- Na10Co4O9 [No. 2]: r2SCAN+U modulus of rigidity (G) 24.4 GPa, Young's modulus 63.9 GPa, Poisson's ratio (μ) 0.31, volumetric mass density 3.14 g cm⁻³, bulk modulus (K) 55.8 GPa, universal elastic anisotropy (AU) 0.23
- C15b YbCu4In: DFT-r2SCAN (remark: metallic, and in good metals electrons carry most of the heat) K/G 2.16, longitudinal speed of sound 4.22 km s⁻¹, vt 2.26 km s⁻¹, Debye velocity 2.52 km s⁻¹, Debye temp. 303 K, minimal lattice thermal conductivity (k_min) 0.79 W/(m·K)
- Sc3RhC4 [Immm], (112) surface, ending in C over Sc: DFT-r2SCAN C surface-atom displacement along the outward normal, referenced to the slab center -0.35 Å
- Sr2Sb2O2Se3 [No. 12]: r2SCAN+SOC (remark: The undoped crystal's own electrons and holes change the coefficient by 10 μV/K or more up to 10¹⁸ per cm³ at 900 K, and the second set's often at heavier doping and lower temperature too. Those values hang on the gap, and on giving electrons and holes the same relaxation time. r2SCAN usually makes a gap too narrow. HSE06 gives these bands a gap of 1.12 eV) S (undoped, 600 K) -18 μV/K, S (undoped, 900 K) 22 μV/K
- PdCu on SiGe(110): r2SCAN with HSE06 band edges (remark: this method failed its lab check) Schottky barrier Φn 0.76 eV, Schottky barrier Φp 0.27 eV
- Pd8AuP2 [No. 12]: DFT-r2SCAN unscreened Drude ħω_p 4.02 eV, lowest of the three principal unscreened plasma energies 3.70 eV, −Re(ε)/Im(ε) at a wavelength of 633 nm 0.23, solar absorptance of an opaque sample 39 %, T_vis of a 10 nm film 27 %, width of the energy range where the principal components of Re ε differ in sign 0.00 eV
- Cs3US4 [No. 65]: r2SCAN+rVV10 shifted to the HSE06 gap computed absorption onset relative to the band gap 0.43 eV, threshold energy for direct absorption of 10 per micrometer 3.24 eV, direct optical absorption coefficient α at λ = 589 nm 0.00 per μm, theoretical maximum power conversion efficiency of a 0.5 μm thick solar cell from direct absorption 8.1 %
- SmAlO3 [Pnma]: DFT-r2SCAN bulk modulus B 200 GPa [measured: bulk modulus 198 GPa (orthorhombic perovskite, Brillouin scattering)]